DFT results

Formula & Space group & System & lab value & Functional & Conduction band minimum below the vacuum level [eV] \\
\hline
monoclinic Sb$_3$AsTe$_6$(10$\bar{1}$) & P2$_1$/m & terminated by Te over As, Te and Sb, from the bulk band edges & - & DFT-HSE06 & 4.54 \\
Sn$_2$HfS$_6$ & - & two-dimensional structure, keeping the Sn$_2$PtS$_6$ lattice & - & MS0 & 5.35 \\
beta-CuGaO$_2$(100) & - & terminated by O over Ga, O and Cu, from the bulk band edges & - & DFT-r2SCAN & 4.52 \\
3R-MoTe$_2$(0001) & - & terminated by Te over Mo, from the bulk band edges & MoTe2 (P63/mmc): surface electron affinity 4.14 eV (film, 5.6 nm, UPS valence edge combined with the Tauc gap) & r2SCAN+rVV10 & 3.96 \\
tetragonal MnF$_4$(101) & I4$_1$/a & terminated by 2 F (out of 3 F) over F, F (out of 3 F) and Mn, from the bulk band edges & - & DFT-HSE06 & 7.70 \\
CaSnO3 & R-3 & (0001) surface, ending in Ca over 3 O, from the bulk band edges & - & DFT-r2SCAN & 0.66 \\
tetragonal ordered Mg$_{0.2}$Hg$_{0.4}$Zn$_{0.4}$Te(100) & I$\bar{4}$m2 & 4.5 Å thin film & - & DFT-HSE06 & 3.32 \\
TlSnPS4 & Pna21 & (110) surface, ending in Tl over S, from the bulk band edges & - & r2SCAN+rVV10 & 3.37 \\